hexagonal WC (P-6m2): calculated and measured properties

### Formation energy
| source | value | notes |
|---|---|---|
| r²SCAN | -0.177 eV/atom | calculated |
| PBEsol | -0.236 eV/atom | calculated |
| OFR2 | -0.23 eV/atom | calculated |
| PBE | -0.213 eV/atom | calculated |
| vdW-DF-cx | -0.258 eV/atom | calculated |
| PBE+SOC | -0.18 eV/atom | calculated |
| PBE0 | -0.185 eV/atom | calculated |
| rev-vdW-DF2 | -0.219 eV/atom | calculated |
| revPBE+D3 | -0.21 eV/atom | calculated |
| PET-OMAD-S (machine-learned potential) | -0.236 eV/atom | calculated |
| HSE06 | -0.184 eV/atom | calculated |
| PBE+D3 | -0.189 eV/atom | calculated |
| RPBE | -0.102 eV/atom | calculated |
| LDA | -0.254 eV/atom | calculated |
| experiment | -38.1 kJ/mol, or -0.197 eV/atom | formation enthalpy, hexagonal, 298 K, error above 10% |

### C13
| source | value | notes |
|---|---|---|
| BEEF-vdW | 165 GPa | calculated |
| HSE06 | 176.9 GPa | calculated |
| LDA | 199.1 GPa | calculated |
| PBE0 | 176 GPa | calculated |
| PBE | 168.1 GPa | calculated |
| MS2 | 186 GPa | calculated |
| PBE+D3 | 178 GPa | calculated |
| revPBE | 166 GPa | calculated |
| PBEsol | 189.4 GPa | calculated |
| r2SCAN0 | 178 GPa | calculated |
| rev-vdW-DF2 | 178 GPa | calculated |
| r²SCAN | 175 GPa | calculated |
| HSEsol | 187 GPa | calculated |
| vdW-DF-cx | 185 GPa | calculated |
| experiment | 267 GPa | single crystal |

### Young's modulus
| source | value | notes |
|---|---|---|
| PBEsol | 715 GPa | calculated |
| HSE06 | 767 GPa | calculated |
| PBE0 | 780 GPa | calculated |
| optB88-vdW | 667 GPa | calculated |
| rev-vdW-DF2 | 690 GPa | calculated |
| vdW-DF2 | 589 GPa | calculated |
| revPBE+D3 | 726 GPa | calculated |
| BLYP | 611 GPa | calculated |
| r²SCAN | 715 GPa | calculated |
| PBE | 679 GPa | calculated |
| PBE+D3 | 711 GPa | calculated |
| MACE-MPA-0 (machine-learned potential) | 655.1 GPa | calculated |
| LDA | 735 GPa | calculated |
| HSEsol | 790 GPa | calculated |
| experiment | 710 GPa | - |
| experiment | 717 GPa | fiber or wire |

### C44
| source | value | notes |
|---|---|---|
| PBEsol | 320.6 GPa | calculated |
| PBE0 | 348 GPa | calculated |
| r²SCAN | 315 GPa | calculated |
| HSE06+D3 | 367 GPa | calculated |
| LDA | 330 GPa | calculated |
| RPBE | 292 GPa | calculated |
| vdW-DF3-opt2 | 310 GPa | calculated |
| r2SCAN+D4 | 320 GPa | calculated |
| AM05 | 327 GPa | calculated |
| HSE06 | 342 GPa | calculated |
| PBE | 300 GPa | calculated |
| OFR2 | 307 GPa | calculated |
| PBE+D3 | 318 GPa | calculated |
| PET-OMat-S (machine-learned potential) | 251.6 GPa | calculated |
| experiment | 328 GPa | single crystal, ultrasonic pulse-echo |

### Lattice thermal conductivity at 300 K
| source | value | notes |
|---|---|---|
| r²SCAN | 420 W/(m K) | calculated |
| experiment | 120 W/(m K) | thermal conductivity, 293 K |
| experiment | 1.21 W/(cm K), or 121 W/(m K) | thermal conductivity, simple hexagonal |
| experiment | 121.42 W/(m K) | thermal conductivity, hexagonal |

### Cohesive energy
| source | value | notes |
|---|---|---|
| RPA, on the r2SCAN structure | 7.99 eV/atom | calculated |
| r²SCAN | 7.97 eV/atom | calculated |
| r2SCAN+rVV10 | 8.26 eV/atom | calculated |
| PBE | 8.27 eV/atom | calculated |
| experiment | 376 kcal/mol, or 8.15 eV per atom | - |
| experiment | 8.31 eV per atom | hexagonal, atomization energy from thermochemical data at 298 K |

### Lattice constant a
| source | value | notes |
|---|---|---|
| vdW-DF3-opt2 | 2.911 Å | calculated |
| B3LYP | 2.931 Å | calculated |
| r2SCAN0 | 2.894 Å | calculated |
| PBEsol | 2.899 Å | calculated |
| HSE06 | 2.896 Å | calculated |
| r2SCANh | 2.905 Å | calculated |
| AM05 | 2.893 Å | calculated |
| SCAN | 2.898 Å | calculated |
| revPBE | 2.93 Å | calculated |
| PBE0 | 2.899 Å | calculated |
| r²SCAN | 2.912 Å | calculated |
| HSEsol | 2.885 Å | calculated |
| PBE | 2.922 Å | calculated |
| LDA | 2.884 Å | calculated |
| experiment | 2.906 Å | δ-WC, hexagonal, 298 K |
| experiment | 2.916 Å | hexagonal |
| experiment | 2.906 Å | X-ray diffraction |

### Lattice constant c
| source | value | notes |
|---|---|---|
| PBE | 2.848 Å | calculated |
| PBE0 | 2.828 Å | calculated |
| HSE06 | 2.825 Å | calculated |
| RPBE | 2.857 Å | calculated |
| SCAN | 2.826 Å | calculated |
| MS2 | 2.83 Å | calculated |
| PBEsol | 2.828 Å | calculated |
| B3LYP | 2.85 Å | calculated |
| LDA | 2.812 Å | calculated |
| optB88-vdW | 2.851 Å | calculated |
| r²SCAN | 2.836 Å | calculated |
| revPBE+D3 | 2.827 Å | calculated |
| AM05 | 2.823 Å | calculated |
| vdW-DF2 | 2.894 Å | calculated |
| experiment | 2.838 Å | hexagonal, X-ray diffraction |
| experiment | 2.837 Å | X-ray diffraction |
| experiment | 2.828 Å | WC type |

### Resistivity at 300 K
| source | value | notes |
|---|---|---|
| PBEsol | 11.14 μΩ cm | calculated |
| PBEsol with spin–orbit coupling | 13 μΩ cm | calculated |
| the Boltzmann equation for a metal (on r2SCAN's electron-phonon coupling, with PBEsol's spin-orbit correction) | 15.07 μΩ cm | calculated |
| r²SCAN | 12.83 μΩ cm | calculated |
| experiment | 20 μΩ cm | hexagonal, 293 K |

### Entropy at 300 K
| source | value | notes |
|---|---|---|
| PBEsol | 31.54 J/(K mol WC) | calculated |
| PET-OMAD-S (machine-learned potential) | 32.24 J/(K mol WC) | calculated |
| experiment | 7.74 cal/(mol K) | standard entropy, 298 K |
| experiment | 32.091 J/(mol K) | standard entropy, 298 K |
| experiment | 34 J/(mol K) | standard entropy, α, single crystal |